Computed values

YNi5 in P6/mmm by r2SCAN => shear modulus of elasticity 79 GPa, Young's modulus of elasticity 204 GPa
Ca3WO6(001) [P2_1/c] with a Ti2O(01-11) [P-3m1] overlayer by r2SCAN+rVV10 => d_min (film–substrate) 1.84 angstrom, interfacial dipole shift 0.590 eV
orthorhombic SnCl3Br in No. 31 by rVV10 => computed smallest valence-to-conduction band gap at the same k-point 2.356 eV
tetragonal AuCoFe2N in No. 123 by r2SCAN with spin–orbit coupling => spin magnetization 1.44 T
orthorhombic SnGa in No. 59 by r2SCAN => R at λ = 450 nm 84 %, R at λ = 550 nm 81 %, R at λ = 633 nm 83 %, R at λ = 650 nm 83 %
monoclinic HgBa2O2At2 in No. 12 by r2SCAN+rVV10 => CBM effective mass 0.39 m_e
Ca5P3O12F(0001) [P6_3/m] with a Ti2AlN(0001) [P6_3/mmc] overlayer by r2SCAN+rVV10 => d_min (film–substrate) 2.12 angstrom, interfacial dipole shift 3.28 eV
GeAsSeS glass (atomic ratio Ge:As:Se:S = 19:17:31:33) by r2SCAN+rVV10 (remark: a learned potential made the glass; this method failed its lab check; its conductivities tend to be low) => κAF(300 K) 0.152 W/m-K, α(300 K) 0.115 mm²/s
Sc2AlIn in Fm-3m by SevenNet-0 (machine-learned potential) (remark: without LO-TO splitting) => maximum zone-center phonon frequency (no LO-TO splitting) 164 1/cm
Pt12ZnSb3 in P4/mmm by r2SCAN => ε″ (interband, 3 eV) 22, ε″ (interband, 5 eV) 7.6
Mn2PdS4 in C2/m by HSE06 => computed band-gap energy 0.00 eV
monoclinic RhSbAs in No. 14 by r2SCAN => average partial charge on rhodium by Bader partitioning -0.36 e, average partial charge on antimony by Bader partitioning 0.45 e, average partial charge on arsenic by Bader partitioning -0.09 e
Ti2Co2SiGe in Pmc21, 4 + 4 superlattice by HSE06 => density of states within about 0.4 eV of the Fermi energy 0.465 states/eV per atom
monoclinic AgTlGeBr4 in No. 11 by r2SCAN+rVV10 => mean atomic volume 29.8 A^3/atom
rhombohedral ScHf2N in No. 160 by PBEsol => mean atomic volume 17.2 A^3/atom
amorphous Si33As9Te58 by r2SCAN+rVV10 (remark: a learned potential made the glass; its conductivities tend to be high) => Cahill-Pohl minimum thermal conductivity at 300 K 0.26 W/m-K, Cahill-Pohl minimum thermal conductivity at high temperature 0.26 W/m-K, longitudinal elastic wave speed 2.33 km s⁻¹, shear wave velocity 1.29 km s⁻¹
monoclinic ordered Sn0.5Ge0.5S in No. 6 by r2SCAN+rVV10 => hull distance 53 meV/atom, atomisation energy per atom 3.78 eV atom⁻¹, volumetric mass density 4.56 g/cm^3, spin-orbit-corrected formation energy per atom -0.356 eV atom⁻¹
monoclinic Bi3AgS5 in No. 12 by HSE06 => magnetization M 0.00 μB per atom
Sr2FeF7 in P21/c, at 300 K by r2SCAN+U => lattice heat conductivity 1.6 W/m-K, κL (isotopically pure) 1.6 W/m-K, lattice thermal conductivity at a grain size of 100 nm 1.5 W/m-K, thermal diffusivity due to phonons 0.61 mm²/s, isochoric heat capacity per unit volume 2.72 MJ/(m³ K), heat-capacity-weighted anharmonic linewidth (% of frequency) 5.6
rhombohedral Zn2BiSbO6 in No. 146 by r2SCAN => electron Fröhlich parameter αe 2.00, electron polaron binding energy Ep 99 meV, polaron-renormalized electron effective mass 0.59 m_e, Fröhlich α (holes) 3.81, binding energy of the hole polaron 195 meV, hole effective mass including the polaron correction 3.8 m_e
tetragonal zirconium oxysulfide in No. 129 by r2SCAN => formation energy from the elements -2.77 eV atom⁻¹
orthorhombic CoCu2O3 in No. 59 by PBEsol (remark: doubtful) => mean atomic volume 10.1 A^3/atom; vs expt.: volume = 9.98 Å³/atom (diffraction)
spinel Sn3N4 in Fd-3m by BEEF-vdW => bulk modulus B 152 GPa; vs expt.: bulk modulus = 149 GPa (γ, spinel, equation of state)
trigonal PtKIO6 in No. 149, calculated at 600 K by r2SCAN => a-axis lattice thermal conductivity 5.5 W/m-K, κph ∥ b 5.5 W/m-K, κph ∥ c 0.55 W/m-K
Sc3MnSi3 in C2/m by r2SCAN => average partial charge on scandium by Bader partitioning 1.49 e, average partial charge on manganese by Bader partitioning -0.09 e, average partial charge on silicon by Bader partitioning -1.46 e
orthorhombic SnHgAg2Te2S2 in No. 42, holes by r2SCAN with spin–orbit coupling (remark: The undoped crystal's own electrons and holes change the coefficient by 10 μV/K or more up to 10¹⁹ per cm³ at 300 K, up to 10²⁰ at 600 K and up to 10²⁰ at 900 K, and the second set's often at heavier doping and lower temperature too. Those values, of which some even have their sign reversed, hang on the overlap, and on giving electrons and holes the same relaxation time. r2SCAN can close a real gap. HSE06 gives these bands a gap of 0.29 eV) => thermopower at 600 K for a doping level of 1e+18 cm⁻³ -7 uV/K, thermopower at 600 K for a doping level of 1e+19 cm⁻³ 36 uV/K, thermopower at 600 K for a doping level of 1e+20 cm⁻³ 207 uV/K, thermopower at 600 K for a doping level of 1e+21 cm⁻³ 94 uV/K
tetragonal AlZn2Rh4Mg in No. 123 by r2SCAN => partial DOS of Rh 4d states at EF per eV and Rh atom 0.51, partial DOS of Zn 3d states at EF per eV and Zn atom 0.019, partial DOS of Al 3p states at EF per eV and Al atom 0.21
orthorhombic NiCeGe2 in No. 63 by r2SCAN => nickel electric field gradient (Vzz) -1.24 ×10²¹ V/m², EFG asymmetry (Ni) 0.92, magnitude of the Ni quadrupole coupling constant 4.85 MHz, max. NQR freq. (Ni) 2.75 MHz
Ni3Ge in P63/mmc, neutral Ge-on-Ni antisite, 24-atom cell by r2SCAN => mean outward relaxation of the nearest neighbours around the defect 0.019 angstrom, largest displacement of a host atom 0.172 angstrom
rhombohedral SnIn4LaS8 in No. 160 by r2SCAN+rVV10 => ε″ (interband, 0.5 eV) 0.02, ε″ (interband, 0.75 eV) 0.80, ε″ (interband, 1 eV) 3.0, ε″ (interband, 1.25 eV) 0.89, ε″ (interband, 1.5 eV) 0.63, ε″ (interband, 2 eV) 3.3
4H-SiC in P63mc, C on Si's site next to Sc on Si's site by HSE06 => association energy for (C_Si-Sc_Si)• from C_Si× + Sc_Si× + h⁺ (positive means attraction) 0.95 eV, association energy for (C_Si-Sc_Si)× from C_Si× + Sc_Si× (positive means attraction) 0.73 eV, association energy for (C_Si-Sc_Si)′ from C_Si× + Sc_Si′ (positive means attraction) 0.08 eV
tetragonal AgCo2Ti2 in No. 127 by r2SCAN => formation energy from the elements -0.15 eV atom⁻¹